Calculated properties

Ba(BrO$_{3}$)$_{2}$ [No. 43] | r2SCAN | formation energy from the elements: -0.74 eV/atom [observed: Ba(BrO3)2 (C2/c): formation enthalpy -752.7 kJ/mol (compiled standard thermochemical table)]
ordered Ba$_{0.5}$Sr$_{0.5}$Pb$_{3}$ [No. 225] | r2SCAN | formation energy from the elements: -0.45 eV/atom
Y$_{2}$Pt$_{4}$Al$_{3}$ [No. 64] | r2SCAN | formation energy from the elements: -1.26 eV/atom
BaSrIn$_{2}$I$_{6}$ [No. 146] | MS2 (remark: doubtful: it includes the strain energy of another functional's geometry) | formation energy from the elements: -1.34 eV/atom
HoPO4 [I41/amd] | SCAN | formation energy from the elements: -3.34 eV/atom [observed: formation enthalpy -1972 kJ/mol (powder, 298.15 K, oxide-melt solution calorimetry)]
MoFe$_{2}$GaN [No. 123] | PBEsol | formation energy from the elements: -0.30 eV/atom
WMoTe2Se2 [P-6m2] | r2SCAN+rVV10 | formation energy from the elements: -0.39 eV/atom
Li$_{2}$Fe$_{2}$NpO$_{6}$ [No. 12] | r2SCAN+U | formation energy from the elements: -2.32 eV/atom